Calculated properties

At the r²SCAN level, Ca2As2O7 (space group P-1, no. 2) shows a volume per atom of 13.5 Å³ per atom.
According to PET-OMAD-S (machine-learned potential), intermetallic Y2PdCd (space group P4/mmm, no. 123) has a volume per atom of 22.8 Å³ per atom.
At the r²SCAN+rVV10 level, CePmO2I2 (space group P4mm) shows a volume per atom of 25.3 Å³ per atom.
At the r²SCAN+U level, cesium copper oxide (CsCuO) (space group Ibca, no. 73) shows a volume per atom of 24.3 Å³ per atom. In the lab, CsCuO (Ama2) shows a volume of 25.60 Å³/atom (diffraction).
According to r²SCAN+rVV10, K6GeBr8 (space group R-3, no. 148) has a volume per atom of 33.2 Å³ per atom.
According to r²SCAN+rVV10, Cs2Na2ZrTe4 (space group C222) has a volume per atom of 42.6 Å³ per atom.
According to r²SCAN, intermetallic MgHfPdZn (space group F-43m, no. 216) has a volume per atom of 17.0 Å³ per atom.
At the r²SCAN+U level, strontium lanthanum iron oxide (SrLa2Fe2O7) (space group I4mm, no. 107) shows a volume per atom of 13.0 Å³ per atom.
At the r²SCAN+rVV10 level, Ga4GeSb2Se (space group I-42m, no. 121) shows a volume per atom of 26.0 Å³ per atom.
According to rSCAN, intermetallic SrZnInAl2 (space group Imm2, no. 44) has a volume per atom of 22.5 Å³ per atom.
At the PET-OMat-S (machine-learned potential) level, intermetallic Sr2LaCu (space group P4mm, no. 99) shows a volume per atom of 37.0 Å³ per atom.
According to GGA-PBEsol, strontium oxide (SrO3) (space group Aea2, no. 41) (at p = 15 GPa) has a volume per atom of 11.8 Å³ per atom.
At the MACE-MPA-0 (machine-learned potential) level, Al3Ti6C2N (space group Cm, no. 8) shows a volume per atom of 13.6 Å³ per atom.
According to r²SCAN, Rb2CdGeSe4 (space group I-4) has a volume per atom of 32.5 Å³ per atom.
According to r²SCAN+rVV10, 1T-Nb2CS2 has a volume per atom of 16.1 Å³ per atom. As measured, it has a volume of 15.82 Å³/atom (diffraction).
At the MACE-MPA-0 (machine-learned potential) level, intermetallic Zr2Co2Ni (space group Immm, no. 71) (+0.8% equibiaxial strain in (001)) shows a volume per atom of 15.4 Å³ per atom.
According to r²SCAN, plutonium rhodium carbide (PuRh3C) (space group Pm-3m, no. 221) has a volume per atom of 14.7 Å³ per atom.
At the SOGGA11 level, lead tin selenide (Pb5Sn2Se7) (space group Immm, no. 71) (Immm ordered phase, 48% dissimilar pairs) shows a volume per atom of 27.6 Å³ per atom.
According to DFT-LDA, lithium tantalum ruthenium silicide (LiTaRuSi) (space group F-43m, no. 216) has a volume per atom of 13.1 Å³ per atom.
At the PET-OMat-S (machine-learned potential) level, YAgS2 (space group P-421m) shows a volume per atom of 22.0 Å³ per atom.
According to r²SCAN+rVV10, palladium chromium telluride (PdCr3Te8) (space group R-3m, no. 166) has a volume per atom of 26.6 Å³ per atom.
According to r²SCAN+rVV10, copper silicide (Cu3Si) (space group I4/mmm, no. 139) has a volume per atom of 11.5 Å³ per atom.
At the HSE level, La12In20O47S (space group P1) shows a volume per atom of 15.0 Å³ per atom.
According to PBEsol+D3(BJ), ordered Cd0.5Zn0.5Te (space group I-42d, no. 122) has a volume per atom of 29.8 Å³ per atom.